Simulation summary

r²SCAN predicts that Cs2CdPdCl6 in Fm-3m has a mass density of 4.20 g/cm^3, an energy relative to competing phases of 32 meV/atom and an E_coh per atom of 2.98 eV per atom.
r2SCAN, of the electrons alone, at long wavelengths gives PbSnS2 in Pmc2_1 a birefringence of 0.256 and a real part of the refractive index of 3.451.
Experimentally, MgAgSb (I-4c2) has a volume of 22.27 Å³/atom (diffraction). LDA gives gamma-magnesium silver antimonide a cell volume per atom of 21.9 Å³/atom.
GGA-PBEsol predicts that Ti2CGa MAX phase has a density of electronic states g(E) within roughly 0.2 eV on either side of the Fermi level of 0.332 states/eV per atom.
GGA-PBE predicts that a (11-20)-oriented surface of rhombohedral aluminum carbide in R-3m (thickness t = 6.7 Å) has an average nearest-neighbor distance of 1.960 Å, a distance between the top and bottom atomic planes of the slab of 5.184 Å and a shortest nearest-neighbor distance of 1.930 Å.
PBEsol+D3(BJ) gives InAlPAs in Pmm2 (under biaxial strain of -0.5% in the (001) plane) a computed lowest direct bandgap of 1.023 eV.
GGA-PBEsol predicts that a neutral Se-on-S antisite in Cd2SSe in P4/mmm (32-atom cell) has a computed E_LUMO − E_HOMO of 0.000 eV.
HSE gives Ag2CuNbSe4 in P-42m a computed band gap Eg of 2.02 eV.
r²SCAN gives ZrTa2C3 in P-3m1 a basal-plane resistivity due to electron-phonon scattering at 300 K of 21.39 uOhm cm, a phonon-limited electrical resistivity ρc at 300 K of 19.99 uOhm cm, a λep of 0.685 and an electronic mean free path at T = 300 K of 5.183 nm.
r2SCAN+rVV10 predicts that Ga3PTe3 in Pc has a mass density of 5.43 g/cm^3, an energy relative to competing phases of 34 meV/atom and an E_coh per atom of 3.27 eV per atom.
r²SCAN gives a (100)-oriented surface of Nb6SnSb in Pm-3 an E_surf of 2.10 J m⁻².
r2SCAN+U predicts that Li2NiFeO4 in P2/c has a cell volume per atom of 8.5 Å³/atom.
GGA-PBE gives KGeClF2 in P21/m a ΔEf of -2.10 eV per atom.
r²SCAN predicts that CePt4Al4 in P4/nmm has a maximum on-site magnetic moment of 0.96 μB, a μ0M of 0.00 T, an unsigned degree of spin polarisation at EF of 0.0 % and an energy by which FM order is favored over the best competing order of -9 meV per magnetic atom.
PBE+D3(BJ) predicts that a sheet of TaMoSe4 in Cm (1 layer) has a cleavage energy of 0.61 J m⁻².
GGA-PBEsol gives TiSi2C3 in I-4m2 (+0.5% biaxial strain in the (001) plane) a lowest optical phonon frequency at Γ (imaginary shown as negative) of 211.6 cm-1, a direction-averaged lattice contribution to the thermal conductivity at 300 K of 102.9 W/(m K), a lattice contribution to the thermal conductivity normal to the c axis at 300 K of 128.1 W/(m K) and a directionally averaged lattice thermal conductivity at 300 K without isotope scattering of 113.9 W/(m K).
GGA-PBEsol predicts that BaCu2Se2 in I4/mmm (under biaxial strain of -1.5% in the (001) plane) (remark: doubtful: the gap is so narrow that the bands may be inverted) has an average electron effective mass of 0.12 m_e.
HSE gives RbSrBi in Pnma a computed band gap Eg of 1.29 eV.
In the lab, MoRh3 (P63/mmc) shows a volume of 14.02 Å³/atom (diffraction). r²SCAN gives D019 MoRh3 in P63/mmc a cell volume per atom of 14.0 Å³/atom.
PBE+D3(BJ) gives a sheet of VOCl in Pmmn (2 layers) a cleavage energy of 0.27 J m⁻².
r2SCAN+rVV10 gives CaCu4As2 in R-3m a cell volume per atom of 15.6 Å³/atom.
HSE gives RbAc2CuTeSe3 in Cmcm a computed band gap Eg of 1.67 eV.
GGA-PBEsol gives HfSiC2 in P-4m2 (on the lattice of GeSiC2) an average nearest-neighbor distance of 1.884 Å and an average distance from the Hf site to its 4 nearest neighbors of 2.041 Å.
r2SCAN+U+rVV10 predicts that Mn4SiO4(TeO3)Br2 in P2_1/m has a mass density of 4.71 g/cm^3 and an energy relative to competing phases of -2 meV/atom.